Compound; Space group; System; Functional; Remark; Result; experiment
In3Al3P5Sb; P3m1; -3% biaxial strain in the (10-10) plane; DFT (r2SCAN); -; "c-axis lattice parameter 19.63 Å; mass density 4.150 g/cm³; average nearest-neighbour interatomic distance 2.429 Å; d_min(Al–first shell) 2.316 Å; distance from aluminum to the furthest atom in its first coordination sphere 2.604 Å; out-of-plane strain ε_⊥ for the (10-10) orientation 2.313 %"; -
HgO; R3m, No. 160; -; DFT (r2SCAN); doubtful: two programs disagree under PBEsol; c-axis lattice parameter 25.07 Å; -
Sr2ScSbO6; I4/m, No. 87; biaxial ε_∥ = +0.8%, (110) plane; DFT (r2SCAN); -; "c-axis lattice parameter 8.191 Å; mass density 5.521 g/cm³; average nearest-neighbour interatomic distance 2.123 Å; d_min(Sc–first shell) 2.074 Å; distance from scandium to the furthest atom in its first coordination sphere 2.104 Å; out-of-plane strain ε_⊥ for the (110) orientation -0.468 %"; unstrained Sr2ScSbO6 (tetragonal): density 5.49 g/cm³
La2TiZnAs2O2; P-4m2; -1.5% uniaxial strain along [100]; DFT (r2SCAN); -; "c-axis lattice parameter 9.288 Å; mass density 6.214 g/cm³; average nearest-neighbour interatomic distance 2.456 Å; d_min(As–first shell) 2.548 Å; distance from arsenic to the furthest atom in its first coordination sphere 2.567 Å; avg. transverse strain ε_T 0.435 %"; -
LaInTe2; R3m, No. 160; uniaxial [11-20] strain of +2%; DFT (r2SCAN); -; "c-axis lattice parameter 24.55 Å; mass density 5.491 g/cm³; average nearest-neighbour interatomic distance 3.272 Å; d_min(Te–first shell) 3.214 Å; distance from tellurium to the furthest atom in its first coordination sphere 3.629 Å; avg. transverse strain ε_T -0.630 %"; -
PdAs2O6; P-31m, No. 162; biaxial ε_∥ = +1%, (10-10) plane; DFT (r2SCAN); -; "c-axis lattice parameter 4.699 Å; mass density 6.088 g/cm³; average nearest-neighbour interatomic distance 1.882 Å; d_min(Pd–first shell) 2.227 Å; distance from palladium to the furthest atom in its first coordination sphere 2.256 Å; out-of-plane strain ε_⊥ for the (10-10) orientation -0.796 %"; unstrained PdAs2O6 (P-31m): a = 4.82, c = 4.665 Å (290 K, X-ray powder diffraction)
Hf4AuCu2Ga; R-3m, No. 166; -; DFT (r2SCAN); doubtful: two programs disagree under PBEsol; c-axis lattice parameter 22.78 Å; -